DFT results

C8H18N3OP [P-1]
functional: r2SCAN+rVV10
heat of formation: -0.23 eV/atom

TiSnO4 [I-4m2, tetragonal]
functional: evGW@r2SCAN
calculated min. direct gap: 5.639 eV

Sr3Al4O9 [P-1, triclinic], holes in the valence band
functional: r2SCAN+SOC
remark: The holes are so heavy that they may hop rather than move in bands, which the calculation assumes
absolute Seebeck coefficient S(T = 900 K) at doping level N = 1e+18 cm⁻³: 841 uV/K
absolute Seebeck coefficient S(T = 900 K) at doping level N = 1e+19 cm⁻³: 642 uV/K
absolute Seebeck coefficient S(T = 900 K) at doping level N = 1e+20 cm⁻³: 444 uV/K
absolute Seebeck coefficient S(T = 900 K) at doping level N = 1e+21 cm⁻³: 245 uV/K

LaGaBr4 [C2/m, monoclinic]
functional: r2SCAN+rVV10
abs(C_Q) for Ga: 8.02 MHz
highest-frequency Ga NQR line: 4.05 MHz

NbPt2S4Se2 [C2/m, monoclinic]
functional: HSE06+D3(BJ)
calculated E_gap: 0.00 eV

CaRhBN [P4/nmm, tetragonal]
functional: DFT-r2SCAN
ε′(633 nm): 0.70
imaginary part of the dielectric constant at a wavelength of 633 nm: 8.4

cuprite Cu2O, H in an interstitial position paired with substitutional Zn on the Cu site
functional: DFT-HSE06
remark: the host may rearrange around H_i(-1)
E_b (Fermi level at the conduction band minimum, > 0 is attractive): 0.61 eV

Ca2ZnSbAs [P21/m]
functional: r2SCAN+rVV10
√⟨u_a²⟩ of Sb at 298 K: 0.120 Å
square root of the b-axis mean-square displacement of Sb at 298 K: 0.093 Å
rms vibrational amplitude of antimony in the c direction at 298 K: 0.129 Å
√⟨u_a²⟩ of As at 298 K: 0.111 Å
square root of the b-axis mean-square displacement of As at 298 K: 0.099 Å
rms vibrational amplitude of arsenic in the c direction at 298 K: 0.120 Å

rhombohedral Bi(01-12) on a cubic AlSb(110) substrate
functional: r2SCAN+rVV10
smallest cross-interface atomic separation: 2.81 Å
potential step due to the interface dipole: -0.520 eV

SrCuAs [P63/mmc, hexagonal]
functional: r2SCAN shifted to the HSE06 gap
calculated onset energy in excess of the band gap E_g: 0.45 eV
direct-transition absorption onset at α = 10 × 10⁴ cm⁻¹: 2.12 eV
coefficient of direct absorption for 589 nm light: 9.6 per μm
theoretical maximum power conversion efficiency of a 0.5 μm thick solar cell from direct absorption: 11.2 %

YPt2Ga3 [P6/mmm]
functional: PET-MAD-S 1.6 (machine-learned potential)
remark: without LO-TO splitting
highest-frequency Γ mode without LO–TO splitting: 281 cm⁻¹

B2 PbS
functional: DFT-r2SCAN
remark: metallic, and in good metals electrons carry most of the heat
K/G: 3.58
longitudinal speed of sound: 3.21 km/s
transverse acoustic velocity: 1.45 km/s
v_m: 1.63 km/s
θ_Debye: 169 K
amorphous limit of the lattice thermal conductivity: 0.41 W m-1 K-1
experiment: PbS (Fm-3m): longitudinal speed of sound 3.45 km/s (300 K, ultrasonic pulse-echo), mean speed of sound 2.128 km/s; PbS (NaCl type, Fm-3m): transverse speed of sound 1910 m/s; PbS (cubic, Fm-3m): Debye temperature 227 K (single crystal)